{"formula": "Sc2Ru3Ir", "sg": "R-3m", "xc": "PBEsol+DMFT", "γel [mJ/(mol K²)]": 13.998}
{"formula": "Ru2Mn", "sg": "P-3m1", "case": "on the lattice of Fe2Mn", "xc": "PBEsol+DMFT", "γel [mJ/(mol K²)]": 32.70}
{"formula": "FeS", "sg": "P63/mmc", "xc": "PBEsol+DMFT", "γel [mJ/(mol K²)]": 8.014, "lab value": "FeS (P4/nmm): Sommerfeld coefficient 5.1 mJ/(mol K²) (at a low temperature, from the heat capacity, on a single crystal)"}
{"formula": "NiPt2Zn", "sg": "P4/mmm", "xc": "PBEsol+DMFT", "γel [mJ/(mol K²)]": 16.864}
{"formula": "SrCuS2", "sg": "Cmcm", "xc": "PBEsol+DMFT", "γel [mJ/(mol K²)]": 1.260}
{"formula": "LaPdPt4", "sg": "Cmmm", "xc": "PBEsol+DMFT", "γel [mJ/(mol K²)]": 9.738}
{"formula": "Mg2NiCoSb2", "sg": "Ibam", "xc": "PBEsol+DMFT", "γel [mJ/(mol K²)]": 26.040}
{"formula": "CoPt3Ni4", "sg": "P4/mmm", "xc": "PBEsol+DMFT", "γel [mJ/(mol K²)]": 110.64}